Calculated properties

HSE06+BSE predicts that YAgS2 (space group C2) has a lowest direct exciton binding energy of 0.280 eV and a refractive index at 589 nm including excitonic effects of 2.929. HSE06+BSE gives Ba2CN2BrI (space group Cm) (pressurized to 3 GPa) a lowest direct exciton binding energy of 1.145 eV, an energy of the first bright exciton of 4.421 eV and a refractive index at 589 nm including excitonic effects of 2.105. HSE06+BSE gives ScCsSe2O8 (space group P-3m1) (same cell size and shape as ScTlSe2O8) a lowest direct exciton binding energy of 1.925 eV, an energy of the first bright exciton of 3.975 eV, an optical reflectivity at a wavelength of 589 nm of 8.128 % and a refractive index at 589 nm of 1.798. HSE06+BSE predicts that h-BN (space group P63/mmc) (+3% shear strain between [1-100] and [0001]) has a lowest direct exciton binding energy of 0.759 eV, an energy of the first bright exciton of 5.206 eV and a refractive index at 589 nm including excitonic effects of 2.184. In the lab, unstrained BN (3-coordinated, P63/mmc) shows a refractive index of 1.952 (at 589 nm, mean over crystal directions). In the lab, unstrained BN (hexagonal, P63/mmc) shows an exciton binding energy of 130 meV. HSE06+BSE predicts that SrSiF6 (space group R-3) has a lowest direct exciton binding energy of 2.005 eV, an energy of the first bright exciton of 8.574 eV and a refractive index at 589 nm including excitonic effects of 1.459. G0W0+BSE predicts that RbNCO (space group R3m) has a lowest direct exciton binding energy of 2.311 eV, an energy of the first bright exciton of 5.511 eV and a refractive index at 589 nm including excitonic effects of 1.444. HSE06+BSE predicts that Zr2TiSnO8 (space group C222) has a lowest direct exciton binding energy of 1.163 eV, an energy of the first bright exciton of 4.087 eV and a refractive index at 589 nm including excitonic effects of 2.112. HSE06+BSE gives Sc6WO12 (space group R-3) a lowest direct exciton binding energy of 1.055 eV, an energy of the first bright exciton of 4.200 eV and a refractive index at 589 nm including excitonic effects of 2.313. HSE06+BSE predicts that trigonal silver fulminate (AgNCO) has a lowest direct exciton binding energy of 0.945 eV, an energy of the first bright exciton of 3.440 eV and a refractive index at 589 nm including excitonic effects of 2.064. HSE06+BSE gives SiGeS4 (space group I-4) (-1% biaxial strain parallel to (100)) a lowest direct exciton binding energy of 0.519 eV, an energy of the first bright exciton of 3.369 eV and a refractive index at 589 nm including excitonic effects of 2.505. G0W0+BSE predicts that ZrMoWO8 (space group Cm) (+1.5% uniaxial strain along [010]) has a lowest direct exciton binding energy of 0.889 eV and a refractive index at 589 nm including excitonic effects of 2.039. HSE06+BSE gives K2TlTaSe4 (space group I-42m) a lowest direct exciton binding energy of 0.520 eV and an energy of the first bright exciton of 2.501 eV. HSE06+BSE predicts that a sheet of ScTl5S4 (space group C2/m) (1 layer) has a lowest direct exciton binding energy of 0.532 eV. HSE06+BSE gives GeH3Cl (space group Cmc21) (under biaxial strain of +2% in the (001) plane, other dimensions fixed) a lowest direct exciton binding energy of 1.677 eV, an energy of the first bright exciton of 4.636 eV and a refractive index at 589 nm including excitonic effects of 1.760. HSE06+BSE gives Y3ScGa4O12 (space group Pm) (same cell size and shape as Y3ScAl4O12) a lowest direct exciton binding energy of 1.082 eV, an energy of the first bright exciton of 5.934 eV and a refractive index at 589 nm including excitonic effects of 2.038. HSE06+BSE predicts that CsRbO2 (space group Imm2) has a lowest direct exciton binding energy of 1.311 eV and an energy of the first bright exciton of 2.070 eV. HSE06+BSE predicts that CH4N2S (space group P-421m) has a lowest direct exciton binding energy of 2.471 eV, an energy of the first bright exciton of 4.088 eV and a refractive index at 589 nm including excitonic effects of 1.841. HSE06+BSE gives Nb2O5 (space group C2/m) (remark: doubtful: a label or description may not fit the structure that was computed) a lowest direct exciton binding energy of 0.633 eV, an energy of the first bright exciton of 3.502 eV and a refractive index at 589 nm including excitonic effects of 2.246. In the lab, Nb2O5 (B, C2/c) shows a refractive index of 2.64 (at 632.8 nm). HSE06+BSE predicts that elpasolite Cs2KInF6 has a lowest direct exciton binding energy of 2.136 eV, an energy of the first bright exciton of 6.159 eV and a refractive index at 589 nm including excitonic effects of 1.560. HSE06+BSE gives cotunnite-type CaF2 a lowest direct exciton binding energy of 1.357 eV, an energy of the first bright exciton of 8.664 eV and a refractive index at 589 nm including excitonic effects of 1.567. In the lab, CaF2 (Fm-3m) shows an exciton binding energy of 1 eV (single crystal, from exciton peak to conduction band bottom, spectra accuracy about 0.6 eV, X-ray emission/quantum yield spectra) and a refractive index of 1.4 (at 4000 nm). HSE06+BSE predicts that RbSc2F7 (space group Cmmm) has a lowest direct exciton binding energy of 2.184 eV, an energy of the first bright exciton of 6.408 eV and a refractive index at 589 nm including excitonic effects of 1.592. HSE06+BSE predicts that ScAl2B2N5 (space group Imm2) has a lowest direct exciton binding energy of 0.489 eV and a refractive index at 589 nm including excitonic effects of 2.372. G0W0+BSE gives Na2MgHgF6 (space group R3) a lowest direct exciton binding energy of 1.797 eV, an energy of the first bright exciton of 4.971 eV and a refractive index at 589 nm including excitonic effects of 1.523. HSE06+BSE predicts that Rb2YScSeS3 (space group Pm) has a lowest direct exciton binding energy of 0.400 eV and an energy of the first bright exciton of 2.432 eV. HSE06+BSE predicts that double perovskite NaBa2O6I has a lowest direct exciton binding energy of 1.116 eV and a refractive index at 589 nm including excitonic effects of 1.914. G0W0+BSE predicts that BiN2F5 (space group Immm) has a lowest direct exciton binding energy of 3.678 eV, an energy of the first bright exciton of 3.728 eV and a refractive index at 589 nm including excitonic effects of 1.459. HSE06+BSE predicts that C3H7PO2 (space group P-1) (pressurized to 1 GPa) has a lowest direct exciton binding energy of 2.822 eV, an energy of the first bright exciton of 4.113 eV and a refractive index at 589 nm including excitonic effects of 1.796. HSE06+BSE predicts that KYSSe (space group R3m) has a lowest direct exciton binding energy of 0.539 eV, an energy of the first bright exciton of 3.206 eV and a refractive index at 589 nm including excitonic effects of 2.527. G0W0+BSE gives Zr2SiGeO8 (space group I-4m2) (+2% biaxial strain parallel to (110)) a lowest direct exciton binding energy of 0.731 eV, an energy of the first bright exciton of 6.561 eV and a refractive index at 589 nm including excitonic effects of 2.043. G0W0+BSE gives SO2 (space group Aea2) (-1% uniaxial deformation along [010]) a lowest direct exciton binding energy of 4.099 eV, an energy of the first bright exciton of 3.531 eV and a refractive index at 589 nm including excitonic effects of 1.519. When SO2 (Aea2) is measured, the refractive index is 1.48 (film, at 670 nm, 85 K, two-angle laser interferometry). HSE06+BSE gives a sheet of CdBr2 (space group R-3m) (1 layer) a lowest direct exciton binding energy of 1.311 eV and an energy of the first bright exciton of 3.589 eV. HSE06+BSE gives 3R beta-CuCNS a lowest direct exciton binding energy of 0.322 eV, an energy of the first bright exciton of 3.507 eV and a refractive index at 589 nm including excitonic effects of 2.410.